First-principles data

Task: estimate the r2SCAN meta-GGA result for SmCu3Fe4O12 (space group Im-3).
Answer: T<sub>N</sub> (without 4f moments) 593 K, mean-field ordering temperature excluding 4f moments 820 K, Curie-Weiss temperature Θ<sub>CW</sub> (4f moments not included) -855 K, bandwidth of the spin-wave dispersion 97 meV and maximum magnon velocity v<sub>max</sub> 30 km s⁻¹

Q: What does HSE06 hybrid DFT give for In<sub>Ti</sub> in rutile (TiO<sub>2</sub>) (remark: further charges may be stable)?
A: The PL FWHM (300 K, electron capture, initial charge 0) is 0.70 eV.

Q: What does r2SCAN+rVV10 give for the (001) surface of Mg2Cd3Se5 (space group I-4m2) (ending in half a plane of Cd over Se and Cd, from the bulk band edges)?
A: The surface electron affinity (EA) is 4.07 eV.

Q: What does r2SCAN meta-GGA give for monoclinic TiAs<sub>2</sub> (space group C2/m, No. 12)?
A: The spectral position of the reflectivity minimum is 600 nm and the reflectance at the dip is 50 %.

Q: What does r2SCAN+rVV10 give for triclinic C<sub>13</sub>H<sub>11</sub>NO<sub>4</sub> (space group P-1, No. 2)?
A: The EFG tensor eigenvalue V<sub>zz</sub> for N is -7.35 ×10²¹ V/m², the N-site field-gradient asymmetry parameter is 0.18, the modulus of the nitrogen nuclear quadrupole coupling e²Qq/h is 3.63 MHz and the highest zero-field quadrupole resonance frequency of the N nuclei is 2.89 MHz.

Q: What does r2SCAN meta-GGA give for F<sub>O</sub>–Lu<sub>Hf</sub> in monoclinic HfO<sub>2</sub> (space group P2<sub>1</sub>/c, No. 14) (remark: at or just beyond a band edge in HSE06)?
A: The ε(-1/-2) − E<sub>v</sub> is 4.93 eV.

Q: What does r2SCAN meta-GGA give for CrZnAl2 (space group I4/mmm)?
A: The net magnetic moment μ is 0.00 μB/atom.

Task: estimate the PET-OMat-S (machine-learned potential) result for cubic WCo<sub>4</sub>Cu (space group F-43m, No. 216).
Answer: bulk modulus B 211 GPa

Task: estimate the r2SCAN meta-GGA result for Ba4Cu2O7 (space group P21/c) (at 300 K).
Answer: third-order force as a percentage of the second-order force for classical thermal displacements 18, Γ<sub>4ph</sub> as a percentage of Γ<sub>total</sub> for heat-carrying phonons 5 and coherence contribution to lattice thermal conductivity in percent 7

Q: What does r2SCAN meta-GGA give for orthorhombic ZnScInO<sub>4</sub> (space group Imma, No. 74)?
A: The density of states effective mass for electrons is 0.31 m_0, the conduction band effective density of states N<sub>c</sub> at 300 K is 4.3e+18 cm⁻³, the spacing of the two lowest CBs is 1.57 eV, the effective mass of holes is 3.7 m_0, the m<sub>h</sub>* (DOS) is 8.9 m_0 and the N<sub>v</sub> at 300 K is 6.6e+20 cm⁻³.

Task: estimate the HSE06 hybrid DFT result for Sn on Ga's site next to interstitial H in InGaZnO4 (space group P2/m) (an ordered alloy).
Answer: association energy (energy released on pairing) for Fermi energy at the valence band edge -0.44 eV, association energy (energy released on pairing) for Fermi energy at mid-gap -0.44 eV, association energy (energy released on pairing) for Fermi energy at the conduction band edge -0.17 eV and association energy (energy released on pairing) for neutral pair from neutral constituents -0.17 eV

Q: What does r2SCAN meta-GGA give for rhombohedral Y<sub>2</sub>AlTe (space group R-3m, No. 166)?
A: The D<sub>calc</sub> is 4.88 g/cc, the ΔE vs. competing phases is 147 meV atom⁻¹, the atomisation energy per atom is 4.44 eV/atom and the density of states at the Fermi energy is 0.38 per eV per atom.

Task: estimate the r2SCAN meta-GGA result for rhombohedral Zn<sub>3</sub>Al<sub>2</sub>S<sub>6</sub> (space group R3, No. 146).
Answer: band gap pressure coefficient 98.9 meV/GPa, computed ∂E<sub>g</sub>/∂(ln V) -5.29 eV, computed direct-gap volume deformation potential a<sub>V</sub> -5.32 eV and B 53.4 GPa

Q: What does DFT (PBEsol) give for tetragonal Y<sub>3</sub>CuZn<sub>2</sub> (space group P4/mmm, No. 123)?
A: The lowest q = 0 optical phonon frequency ν<sub>opt</sub> (minus sign if imaginary) is 74.44 cm^-1, the ρ<sub>ab</sub> (phonon-limited, 300 K) is 64.37 μΩ cm, the phonon-limited resistivity along the c axis at 300 K is 80.56 μΩ cm, the total EPC strength λ is 0.768 and the electron mean free path at 300 K is 2.497 nm.

Task: estimate the r2SCAN meta-GGA result for Sc4AuSbO (space group Cmcm).
Answer: atomic volume 19.3 Å3/atom

Q: What does r2SCAN meta-GGA give for monoclinic PbUO<sub>4</sub> (space group C2/c, No. 15)?
A: The computed smallest direct gap is 2.21 eV and the computed SOC-corrected band gap is 1.87 eV.

Task: estimate the r2SCAN meta-GGA result for rhombohedral Ni<sub>3</sub>Au<sub>2</sub>Al<sub>2</sub> (space group R-3m, No. 166).
Answer: ⟨V<sub>Bader</sub>⟩(Ni) 14.4 Å³, ⟨V<sub>Bader</sub>⟩(Au) 20.5 Å³ and ⟨V<sub>Bader</sub>⟩(Al) 6.2 Å³

Q: What does r2SCAN meta-GGA give for the (110) surface plane of tetragonal Cr<sub>3</sub>GaN (space group P-4m2, No. 115) (terminated by half a plane of Cr, with CrGaN beneath)?
A: The half the trace of the surface stress tensor (tensile positive) is 1.1 N/m.

Task: estimate the r2SCAN with HSE06 band edges result for O<sub>i</sub> in okayamalite (Ca<sub>2</sub>SiB<sub>2</sub>O<sub>7</sub>).
Answer: ε(-1/-2) − E<sub>v</sub> 3.12 eV and E<sub>c</sub> − ε(-1/-2) 4.60 eV

Task: estimate the r2SCAN+D3(BJ) result for an atomically thin sheet of Mo3 Re1 S10 Ta1 (space group No. 8) (2 layers).
Answer: cleavage energy 0.47 J/m²

Experiment gives unstrained CaTe (Fm-3m) an optical gap of 4.1 eV.
Task: estimate the WC result for rocksalt CaTe (space group Fm-3m, No. 225) ((110) plane strained biaxially by +3%).
Answer: computed energy gap 1.43 eV

Q: What does r2SCAN meta-GGA give for VCrCo2 (space group P4/mmm)?
A: The EFG tensor eigenvalue V<sub>zz</sub> for V is -0.58 ×10²¹ V/m², the V-site field-gradient asymmetry parameter is 0.00, the modulus of the vanadium nuclear quadrupole coupling e²Qq/h is 0.730 MHz, the highest zero-field quadrupole resonance frequency of the V nuclei is 0.156 MHz, the EFG tensor eigenvalue V<sub>zz</sub> for Cr is 0.94 ×10²¹ V/m² and the Cr-site field-gradient asymmetry parameter is 0.00.

Q: What does HSE06 + spin-orbit coupling give for electrons in BaSrMgSi2O7 (space group P21)?
A: The thermopower at 600 K for a doping level of 1e+18 cm⁻³ is -483 μV/K, the thermopower at 600 K for a doping level of 1e+19 cm⁻³ is -287 μV/K and the thermopower at 600 K for a doping level of 1e+20 cm⁻³ is -116 μV/K.

Q: What does PET-MAD-S 1.6 (machine-learned potential) give for cubic Sr<sub>2</sub>Sn (space group Fm-3m, No. 225)?
A: The arithmetic mean of the Voigt and Reuss shear moduli is 15.26 GPa, the Hill Young's modulus E<sub>H</sub> is 37.56 GPa, the elastic modulus C<sub>11</sub> is 52.77 GPa, the elastic modulus C<sub>12</sub> is 8.42 GPa, the elastic modulus C<sub>44</sub> is 11.84 GPa and the Poisson's ratio ν<sub>H</sub> in the Hill approximation is 0.230.